DFT results

## NaBiTe2 (space group R-3m, #166)
PBEsol results
remark: without LO-TO splitting
highest-frequency Γ mode without LO–TO splitting: 145 cm^-1

## wurtzite zinc sulphide, +0.5% uniaxial strain along [0001]
PET-OMat-S (machine-learned potential) results
remark: without LO-TO splitting
highest-frequency Γ mode without LO–TO splitting: 319 cm^-1
experiment: unstrained ZnS (F-43m): highest zone-centre phonon 276.9 cm⁻¹ (inelastic neutron scattering at room temperature)